First-principles data

In experiments on LaPO4 (P21/c), the thermal conductivity is 3.61 W/(m K) (polycrystal, 298 K, from thermal diffusivity). When monoclinic LaPO4 (temperature: 300) is calculated with Boltzmann equation in the hybrid HSE06, the mean lattice thermal conductivity at 300 K by the Boltzmann equation in HSE06 is 2.94 W/(m K), the lattice thermal conductivity in its worst direction at 300 K by the Boltzmann equation in HSE06 is 2.44 W/(m K), the ratio of the best direction's lattice thermal conductivity to the worst's at 300 K by the Boltzmann equation in HSE06 is 1.50, the mean width of the phonons, as a share of their frequency, at 300 K by the Boltzmann equation in HSE06 is 1.95 % and the share of the lattice thermal conductivity that is tunnelling between modes at 300 K by the Boltzmann equation in HSE06 is 10.87 %.